Simulation summary

Task: estimate the PET-OMAD-S (machine-learned potential) result for CsKPdGe2 (P-6m2) (+1% biaxial strain in the (10-10) plane) (remark: without LO-TO splitting).
Answer: highest Γ-point phonon frequency 357 cm^-1

Q: What does HSE06 hybrid DFT give for anatase (titanium dioxide) (remark: without LO-TO splitting)?
A: The highest Γ-point phonon frequency is 639 cm^-1.
In experiments on TiO2 (I41/amd), the highest zone-centre phonon is 639 cm⁻¹ (anatase, powder, Raman).

Task: estimate the SOGGA result for Ba₄SrPbN₂Bi₂ (No. 65) (remark: without LO-TO splitting).
Answer: highest Γ-point phonon frequency 311 cm^-1

Task: estimate the r2SCAN meta-GGA result for CuEuAs (No. 194) (remark: without LO-TO splitting).
Answer: highest Γ-point phonon frequency 220 cm^-1

Task: estimate the DFT (PBEsol) result for LuCaSi₂ (No. 38) (remark: without LO-TO splitting).
Answer: highest Γ-point phonon frequency 379 cm^-1

Q: What does r2SCAN meta-GGA give for GaCuPd₂ (No. 123) ((001) plane strained biaxially by +1.6%) (remark: without LO-TO splitting)?
A: The highest Γ-point phonon frequency is 219 cm^-1.

Q: What does r2SCAN meta-GGA give for TiCr₃GaSe₈ (No. 160) (remark: without LO-TO splitting)?
A: The highest Γ-point phonon frequency is 324 cm^-1.

Q: What does DFT (PBEsol) give for Zr₄CN₃ (No. 166) (+1.5% shear deformation between [0001] and [11̄00]) (remark: without LO-TO splitting)?
A: The highest Γ-point phonon frequency is 606 cm^-1.